1. α-Bi2O3: r2SCAN+rVV10, Reuss's bound at 300 K Reuss bulk modulus at 300 K by r2SCAN 58.2 GPa [experiment: bulk modulus = 85.4 GPa (alpha, monoclinic, powder, 300 K, high-pressure synchrotron XRD)]
2. tetragonal O4SbSc (I-4m2): r2SCAN, Reuss's bound at 300 K Reuss bulk modulus at 300 K by r2SCAN 157.5 GPa
3. trigonal O9Ta2Zn4 (P-3c1): r2SCAN, Reuss's bound at 300 K Reuss bulk modulus at 300 K by r2SCAN 167.7 GPa
4. tetragonal B2Ta2Ti (P4/mbm): r2SCAN, Reuss's bound at 300 K Reuss bulk modulus at 300 K by r2SCAN 239.1 GPa
5. Zn4B6O13 (I-43m): r2SCAN, Reuss's bound at 300 K Reuss bulk modulus at 300 K by r2SCAN 193.6 GPa [experiment: bulk modulus = 196 GPa (from ultrasonic elastic constants)]
6. zinc-blende BP (F-43m): r2SCAN, Reuss's bound at 300 K Reuss bulk modulus at 300 K by r2SCAN 164.5 GPa [experiment: bulk modulus = 170 GPa (zincblende)]
7. orthorhombic B6Ti5 (Cmmm): r2SCAN, Reuss's bound at 300 K Reuss bulk modulus at 300 K by r2SCAN 216.1 GPa